{"formula": "cubic Mg4RhAu3", "sg": "Im-3m, cubic", "xc": "PET-OMAD-S (machine-learned potential)", "volume per atom [Å³ per atom]": 16}
{"formula": "orthorhombic ordered Ge0.5Si0.5O2", "sg": "P21212, orthorhombic", "xc": "rigid-ion Morse (force field)", "volume per atom [Å³ per atom]": 9}
{"formula": "tetragonal Zr3Sb", "sg": "I-42m, tetragonal", "xc": "r²SCAN+rVV10", "volume per atom [Å³ per atom]": 23}
{"formula": "rhombohedral KTlO2", "sg": "R-3m, rhombohedral", "xc": "PBEsol", "volume per atom [Å³ per atom]": 16}
{"formula": "Al", "sg": "Fm-3m", "xc": "PET-MAD-S 1.6 (machine-learned potential)", "volume per atom [Å³ per atom]": 16, "measured": "volume = 16.60 Å³/atom (diffraction)"}
{"formula": "tetragonal ThAs2", "sg": "I4/mmm, tetragonal", "xc": "r²SCAN+rVV10", "volume per atom [Å³ per atom]": 24, "measured": "ThAs2 (P4/nmm): volume = 23.86 Å³/atom (diffraction)"}
{"formula": "scheelite LiGdF4", "xc": "r2SCAN", "volume per atom [Å³ per atom]": 12}
{"formula": "NiMnTc2O6", "sg": "R3", "xc": "r²SCAN+U", "volume per atom [Å³ per atom]": 11}